At the r2SCAN meta-GGA level, orthorhombic CuNi₂S₃ (Fdd2, No. 43) shows a states at the Fermi level per eV per atom of its element (Cu 3d) of 0.33, a states at the Fermi level per eV per atom of its element (Ni 3d) of 0.90 and a states at the Fermi level per eV per atom of its element (S 3p) of 0.49.

At the r2SCAN meta-GGA level, monoclinic Y₃Zn₄Al₂ (C2/m, No. 12) shows a shear modulus of 53.7 GPa, a Young's modulus of 130 GPa, a Poisson ratio of 0.21, a density of 5.26 g/cm³, a hydrostatic bulk modulus of 73.8 GPa and a universal anisotropy index of 0.49.

According to r2SCAN meta-GGA, SrRh4B4 (P42/n) has a mean interband ε2 from 800 to 2500 nm of 19.

In experiments on Sn (I41/amd), the volume is 27.06 Å³/atom (298 K, diffraction). According to HSE06 hybrid DFT, white tin (Sn) has a volume of 27.3 Å³/atom.

At the r2SCAN meta-GGA level, monoclinic Ag₂In₂Te₃S (C2, No. 5) shows a rms displacement along one axis (S, 0 K) of 5.5 pm, a rms displacement along one axis (S, 300 K) of 13.4 pm, a rms displacement along one axis (Ag, 0 K) of 5.6 pm, a rms displacement along one axis (Ag, 300 K) of 18.8 pm, a rms displacement along one axis (In, 0 K) of 4.4 pm and a rms displacement along one axis (In, 300 K) of 13.4 pm.

According to r2SCAN meta-GGA, rhombohedral Ni₃RhGa₄ (R3, No. 146) has a colour CIELAB (L*) of 77, a colour CIELAB (a*) of -2, a colour CIELAB (b*) of 3 and a colour CIELAB (C*) of 3.

According to r2SCAN+rVV10, RbI(110) (Fm3̄m)/Ag₂O₃(010) (Fdd2) has a work of separation of 0.83 J/m², a shortest distance across of 2.67 Å and an interface dipole of -1.36 eV.

At the r2SCAN+U+rVV10 level, GaTiI4 (C2/m) shows a sizes of spin moments (with spin-orbit coupling, Ti) of 1.05 μB.

According to r2SCAN meta-GGA, monoclinic K₂Zn₃(SeO₃)₄ (C2/c, No. 15) has a vibrational free energy (50 K) of 60 meV/atom, a vibrational free energy (100 K) of 57 meV/atom, a vibrational free energy (200 K) of 42 meV/atom, a vibrational free energy (298 K) of 20 meV/atom, a vibrational free energy (600 K) of -86 meV/atom and a vibrational free energy (1000 K) of -281 meV/atom.

According to r2SCAN with HSE06 band edges, the Fe_Zn defect in tetragonal NaZnP (P4/nmm, No. 129) has a unpaired electrons (charge +1) of 5, a unpaired electrons (charge 0) of 4 and a unpaired electrons (charge -1) of 3.

According to r2SCAN+U+rVV10, CoCl3F4 (P-1) has a mean Bader basin volume (Co) of 7.3 Å³, a mean Bader basin volume (Cl) of 23.2 Å³ and a mean Bader basin volume (F) of 14.4 Å³.

According to BLYP, TlCr5Se8 (C2/m) (remark: in its own antiferromagnetic order) has a net magnetic moment of 0.00 μB/atom.

At the r2SCAN+rVV10 level, LaS(100) (Fm3̄m)/CdO(100) (Fm3̄m) shows a shortest distance across of 2.16 Å and an interface dipole of -1.67 eV.

At the r2SCAN meta-GGA level, orthorhombic In₆GaSn₅ (Immm, No. 71) shows an interband ε2 (0.5 eV) of 210, an interband ε2 (0.75 eV) of 166, an interband ε2 (1 eV) of 109, an interband ε2 (1.25 eV) of 68, an interband ε2 (1.5 eV) of 45 and an interband ε2 (2 eV) of 21.

At the r2SCAN with HSE06 band edges level, the V_O defect in tetragonal Sr₂GaTaO₆ (I4/m, No. 87) (site 4e at 0 0 0.25) (remark: further charges may be stable) shows an emission width at 300 K (hole capture at charge 0) of 0.77 eV.

According to r2SCAN meta-GGA, tetragonal YRh₂Au (P4/mmm, No. 123) has a states at the Fermi level of 0.77 per eV per atom.

According to AMSET without the carriers' screening of phonons (r2SCAN's bands fitted to HSE06's, with spin-orbit coupling), rhombohedral YInTeSe (R3m, No. 160) (temperature: 300, bands: hse06, carriers: electrons, doping: 19) has a Seebeck coefficient with 10¹⁹ electrons per cm³ at 300 K by AMSET of -365 μV/K, a peak power factor with electrons at 300 K by AMSET of 10.2 μW/(cm K²), a peak power factor with electrons at 300 K by AMSET along the best axis of 14.6 μW/(cm K²), a ratio of the best axis's peak power factor with electrons at 300 K by AMSET to the worst axis's at that doping of 10.0 and a peak figure of merit with electrons at 300 K for an assumed lattice of 0.24.

According to DFT (PBEsol), tetragonal In₃BSb₄ (I4̄2m, No. 121) has a formation energy of 0.11 eV/atom.

According to r2SCAN+rVV10, orthorhombic Fr₂Ni₃S₄ (110) (Fmmm, No. 69) (7.6 Å film) (remark: doubtful: it includes the strain energy of another functional's geometry) has a surface energy of 0.88 J/m2.

At the r2SCAN+D3(BJ) level, trigonal Pt₃Se₄Te₂ (P3m1, No. 156) (+1.6% uniaxial strain along [11-20], other dimensions held) shows a density of states within about 0.2 eV of the Fermi level of 0.294 states/eV per atom, an energy relative to the unstrained cell of 3.045 meV/atom and a uniaxial stress, positive in tension of 2.748 GPa.

According to derived from first-order quasi-harmonic phonons in HSE06 (with r2SCAN's k-mesh correction), trigonal GaAlN₂ (P3m1, No. 156) has a mismatch between 17 × 10⁻⁶/K and the mean linear thermal expansion at 300 K by HSE06 of 13.75 10⁻⁶/K.

Experimentally, RbReO4 (I41/a) has a formation enthalpy of -1103 kJ/mol (evaluated thermochemical data). According to r2SCAN meta-GGA, tetragonal RbReO₄ (I4₁/a, No. 88) has a formation energy of -2.05 eV/atom.

According to r2SCAN meta-GGA, orthorhombic BaAu₂Zn₅ (Immm, No. 71) has a states at the Fermi level per eV per atom of its element (Ba 5d) of 0.86, a states at the Fermi level per eV per atom of its element (Au 5d) of 0.058 and a states at the Fermi level per eV per atom of its element (Zn 3d) of 0.005.

At the r2SCAN+rVV10 shifted to the HSE06 gap level, triclinic C₁₇H₁₁N₃ (P1̄, No. 2) shows a refractive index at long wavelengths of 1.91, an electronic permittivity of 3.65, a refractive index at 589 nm of 2.00, a birefringence at long wavelengths of 0.468, a birefringence at 589 nm of 0.567 and a Abbe number of 11.

At the r2SCAN+U+rVV10 level, RbTlFe2Cl8 (C2/m) shows a net magnetic moment of 0.00 μB/atom.

At the r2SCAN meta-GGA level, orthorhombic LaMgCo₂ (Amm2, No. 38) shows a largest spin moment within a sphere of 1.58 μB.

According to r2SCAN+rVV10, monoclinic C₁₀H₁₁F₄N₃O₆ (C2, No. 5) has a theoretical band gap of 4.73 eV.

In experiments on KBH4 (P42/nmc), the volume is 12.01 Å³/atom (diffraction). According to r2SCAN meta-GGA, KBH4 (P42/nmc) has a volume of 12.0 Å³/atom.

According to r2SCAN+U, tetragonal Ba₂MnO₄ (I4/mmm, No. 139) has a net moment per magnetic atom with spins free to turn of 0.00 μB.

At the HSE06 hybrid DFT level, monoclinic Ca₂YPtO₆ (P2₁/c, No. 14) shows an electronic permittivity of 6.70, a refractive index of 2.59, a birefringence of 0.324, a reflectance below the gap of 0.196 and an electronic polarisability of 20.1 Å³ per formula unit.

At the r2SCAN+rVV10 level, In₆S₇(001) (P2₁/m)/BaTiO₃(210) (P4mm) shows a shortest distance across of 2.02 Å.

According to r2SCAN meta-GGA, Be2Hg3SSe4 (R3m) has a volume of 23.6 Å³/atom.